According to PBE, NbCsN2 (I-42d) has a formation energy of -0.81 eV/atom.
At the PBEsol level, gallium mononitride (under 3 GPa pressure) shows a lattice constant a of 3.167 Å, a lattice constant c of 5.160 Å, a density of 6.206 g/cm³, a mean distance to the nearest neighbour of 1.936 Å, a shortest distance from N to its first shell of neighbours of 1.936 Å and a longest distance from N to its first shell of neighbours of 1.943 Å. Experimentally, GaN (hexagonal, P63mc) at ambient pressure has a = 3.19, c = 5.177 Å (polycrystal, powder X-ray diffraction). Experimentally, GaN (wurtzite, P63mc) at ambient pressure has a density of 6.15 g/cm³ (300 K).
According to r²SCAN+U, Mn2Cu3Ag3O10 (P-1) has a largest atomic moment of 2.66 μB, a magnetisation of 0.00 T and a lead of parallel spins over the best other order of -38 meV per magnetic atom.
According to PBE, Al5Ni8Nb3 (Pm-3m) has a net magnetic moment of 0.00 μB/atom.
At the LDA level, a sheet of SnGeSe2 (Pmc21) (3 layers) shows a hole mass (harmonic mean over directions) of 0.264 m_e.
According to r2SCAN, BeNaAs (P2_13) has a density of 3.10 g/cm³, an energy above competing phases of 156 meV/atom and a cohesive energy of 2.96 eV/atom. Experimentally, BeNaAs (Ni2In type, P63/mmc) has a density of 3.16 g/cm³ (directly measured density).
According to PET-OMAD-S (machine-learned potential), YCsTe2 (R-3m) has a formation energy of -1.41 eV/atom.
At the r2SCAN level, AcTcO3 (R-3c) shows a largest atomic moment of 1.19 μB, a magnetisation of 0.35 T, a size of the spin polarisation at Fermi level of 100 % and a lead of parallel spins over the best other order of 26 meV per magnetic atom.
At the r2SCAN level, Ca(O2)2 (P42/n) shows a volume of 13.6 Å³/atom.
At the PBE level, L10 PdNi shows a volume of 13.2 Å³/atom.
According to r²SCAN+rVV10, AuAg2LiTe2 (I4_122) has a volume of 23.1 Å³/atom.
At the r2SCAN level, Sc4Sb2O (I4/mmm) shows a formation energy of -1.57 eV/atom.
At the r²SCAN+rVV10 level, PbAgOBr (P4/nmm) shows a formation energy of -0.85 eV/atom.
According to PET-OMat-S (machine-learned potential), B2 MgAu (Pm-3m) (-1.6% uniaxial strain along [001]) has a volume of 18.0 Å³/atom. In the lab, unstrained MgAu (Pm-3m) shows a volume of 17.48 Å³/atom (diffraction).
At the r2SCAN level, Ta3Rh (Pm-3m) shows a density of states within about 0.2 eV of the Fermi level of 1.054 states/eV per atom and a mean Fermi velocity of 3.887 10⁵ m/s.
At the r²SCAN+rVV10 level, KNa4Cl5 (I4/mmm) shows a density of 2.16 g/cm³, an energy above competing phases of 32 meV/atom and a cohesive energy of 3.34 eV/atom.